formula	space group	case	theory	cell volume per atom [Å³/atom]	experiment
lutetium osmium hydride (LuOsH₆)	R3̄m	-	SCAN+rVV10	7.9	-
Be0.75Zn0.25SiN2	Pna21	random alloy	r2SCAN	8.8	-
BiCuSeO	P4/nmm	+0.75% biaxial strain in the (001) plane	PBEsol	16.9	-
CO2-III	Cmce	at 6 GPa	r²SCAN+D3(BJ)	10.8	CO2 (Pa-3) at ambient pressure: volume = 14.82 Å³/atom (150 K, diffraction)